Calculated properties

Task: estimate the r²SCAN+rVV10 result for amorphous Al44Zr34Hf22 oxide (remark: a learned potential made the glass).
Answer: ρ 5.726 g/cm³, Young's modulus (Y) 153.390 GPa, average cation CN 5.739, mean bond length 2.016 Å and formation energy -3.504 eV per atom

Task: estimate the r²SCAN result for Tl2CaP2O6 (space group No. 166).
Answer: bandgap (r2SCAN, SOC not included) 3.91 eV

Task: estimate the r²SCAN result for Sr2Te3O8 (space group No. 15).
Answer: averaged Sr self-IFC 125 N/m, averaged Te self-IFC 488 N/m and averaged O self-IFC 203 N/m

Task: estimate the HISS result for CsYIn2Br3Cl3 (space group No. 1) (remark: doubtful).
Answer: directional harmonic mean hole mass ⟨1/m_h*⟩⁻¹ 2.091 m₀

Task: estimate the r²SCAN + SOC result for p-type carriers in Bi3AsS3 (space group No. 11) (remark: The undoped crystal's own electrons and holes change the coefficient by 10 μV/K or more up to 10¹⁹ per cm³ at 300 K, up to 10²⁰ at 600 K and up to 10²⁰ at 900 K, and the second set's often at heavier doping and lower temperature too. Those values hang on the gap, and on giving electrons and holes the same relaxation time. r2SCAN usually makes a gap too narrow. HSE06 gives these bands a gap of 0.05 eV).
Answer: peak relaxation-time-normalized power factor at 300 K 13 ×10¹⁰ W/(m K² s), peak relaxation-time-normalized power factor at 600 K 31 ×10¹⁰ W/(m K² s) and peak relaxation-time-normalized power factor at 900 K 50 ×10¹⁰ W/(m K² s)

Task: estimate the r²SCAN+rVV10 result for BaInBi4 (space group No. 216).
Answer: average Bader charge of Ba 1.27 e, average Bader charge of In 0.18 e and average Bader charge of Bi -0.36 e

Task: estimate the r²SCAN result for the (001) surface of Ba2Ag2NiO2Se2 (space group I4/mmm) (ending in half a plane of Ag over Se).
Answer: atom-projected moment m of the Ni atoms closest to the surface 1.52 μB

Task: estimate the r²SCAN+U result for TlYPuCl6 (space group No. 163).
Answer: E_hull 72 meV/atom and mass density 4.12 g/cm³

Q: What does r²SCAN give for Ca4PdN2 (space group No. 63)?
A: The C44 is 38.3 GPa, the C55 is 30.7 GPa and the C66 is 35.1 GPa.

Task: estimate the r²SCAN result for Yb3AuIn3Ge2 (space group No. 189).
Answer: absorption cross section per unit volume of a small sphere in water from 400 to 700 nm 12 μm²/μm³ and absorption cross section per unit volume of a small sphere in water from 700 to 1350 nm 3.6 μm²/μm³

Q: What does HSE06 + SOC give for electron carriers in Ba2SrWO6 (space group No. 12)?
A: The maximum S²σ/τ at 300 K for abs(S) ≥ 100 μV/K is 12 ×10¹⁰ W/(m K² s).

Task: estimate the HSE result for Ti3Sb (space group No. 63).
Answer: theoretical E_gap 0.00 eV
Experiment gives Ti3Sb (Pm-3n) a band gap of 0 eV (a metal, no gap).

Q: What does r²SCAN give for Ca2Zn (space group No. 12)?
A: The E_hull is 11 meV/atom, the E_coh is 2.04 eV per atom and the mass density is 2.53 g/cm³.

Task: estimate the r²SCAN result for Cs3In2As3 (space group No. 67).
Answer: mass density 4.42 g/cm³, formation energy with respect to competing phases 33 meV/atom and E_coh 2.51 eV per atom

Task: estimate the HSE result for alpha-La2S3.
Answer: theoretical E_gap 1.76 eV
Experiment gives La2S3 (phase not stated) a band gap of 2.8 eV.

Task: estimate the r²SCAN + SOC result for electron carriers in behoite (Be(OH)2).
Answer: S (900 K, doping 1e+18 cm⁻³) -556 uV/K, S (900 K, doping 1e+19 cm⁻³) -359 uV/K and S (900 K, doping 1e+20 cm⁻³) -174 uV/K

Task: estimate the r²SCAN result for Sr2CaPN (space group No. 123).
Answer: volume per atom 24.1 Å3/atom

Task: estimate the r²SCAN result for NbIrZn2 (space group No. 59).
Answer: formation enthalpy -0.37 eV per atom

Q: What does HSE06 + SOC give for Ag2HgSiSe3S (space group No. 8)?
A: The undoped thermopower at 600 K with ∇T along the direction of best electrical conduction is -628 uV/K, the undoped thermopower at 900 K with ∇T along the direction of best electrical conduction is -442 uV/K, the Seebeck coefficient S of the undoped material at 600 K along the axis of second-highest conductivity is -592 uV/K, the Seebeck coefficient S of the undoped material at 900 K along the axis of second-highest conductivity is -433 uV/K, the thermoelectric power of the undoped crystal along its least conducting principal axis at 600 K is -795 uV/K and the thermoelectric power of the undoped crystal along its least conducting principal axis at 900 K is -500 uV/K.

Q: What does MACE-MPA-0 (machine-learned potential) give for Nb3Mo2Cu (space group No. 65)?
A: The formation enthalpy is 0.00 eV per atom.

Q: What does r²SCAN+rVV10 give for Rh5As4P (space group P21/c)?
A: The volume per atom is 17.3 Å3/atom.

Task: estimate the r²SCAN result for Ba2SrAg (space group No. 99).
Answer: E_coh 2.29 eV per atom and mass density 4.21 g/cm³

Task: estimate the r²SCAN result for SrPdGe (space group No. 14).
Answer: unscreened Drude ħω_p 2.57 eV, minimum principal-axis bare plasma energy ħω_p,min 2.28 eV, lowest plasmon frequency 12.35 eV, −ε′/ε″ (633 nm) 0.17, fraction of incident sunlight absorbed by an opaque specimen 47 % and fraction of daylight transmitted by a 10-nm-thick film 32 %

Task: estimate the r²SCAN+U result for CsNiInF6 (space group No. 74).
Answer: magnetic moment 0.00 μ_B/atom

Q: What does r²SCAN give for Li2PO2N (space group Cmc21)?
A: The high-frequency dielectric constant ε_∞ is 2.85, the ionic dielectric constant is 3.44, the index of refraction is 1.69, the n_max − n_min is 0.119, the sub-gap reflectivity R is 0.066 and the electronic polarizability α_e is 5.20 Å³ per formula unit.

Q: What does AMSET without the carriers' screening of phonons (r²SCAN's bands fitted to HSE06's, with spin-orbit coupling) give for 4H-ZnS (space group P63mc)?
A: The polar optical phonon (POP) fraction of intrinsic electron scattering at 600 K is 96 %, the n-type power factor anisotropy at 600 K (AMSET, best-axis peak over worst-axis value at the same doping) is 1.1, the maximum n-type power factor along the best axis at 600 K (AMSET) is 3.8 μW/(cm K²), the n-type electrical conductivity from AMSET at a carrier density of 10¹⁹ cm⁻³ and T = 600 K is 97 S/cm and the electron mobility at n = 10¹⁹ cm⁻³ and 600 K (AMSET) is 60 cm²/(V s).

Task: estimate the r²SCAN+rVV10 result for a (001) slab of Ba4In2Te2S5 (space group No. 127) (terminated by a half layer of Te over In, from the bulk band edges).
Answer: valence band maximum below the vacuum level 6.25 eV

Q: What does r²SCAN+rVV10 give for a small hole polaron in Ga2TeS2 (space group No. 109)?
A: The trapping energy is 0.07 eV, the level position above the VBM is 0.29 eV and the energy cost of the lattice distortion is 0.22 eV.

Q: What does r²SCAN give for Al3PAs2 (space group No. 44) (under biaxial strain of +3% in the (001) plane) (remark: without LO-TO splitting)?
A: The ω_max(Γ) is 406 cm-1.

Task: estimate the r²SCAN result for HgV2O6 (space group Pbca).
Answer: hole eff. mass (a direction) 1.3 m₀, effective mass of holes in the b direction 1.5 m₀ and hole effective mass along the c axis 3.1 m₀

Task: estimate the r²SCAN+rVV10 result for K2Ce2VS6 (space group No. 12).
Answer: electric field gradient (EFG) V_zz at potassium nuclei -2.03 ×10²¹ V/m², (V_xx − V_yy)/V_zz at the K site 0.11, K quadrupolar coupling constant C_Q (absolute value) 2.96 MHz, highest NQR transition frequency for K 1.48 MHz, electric field gradient (EFG) V_zz at vanadium nuclei -1.96 ×10²¹ V/m² and (V_xx − V_yy)/V_zz at the V site 0.36

Q: What does r²SCAN+rVV10 give for RbNaCdTe2 (space group No. 119)?
A: The effective mass of holes in the a–b plane is 3.6 m₀ and the hole effective mass along the c axis is 0.24 m₀.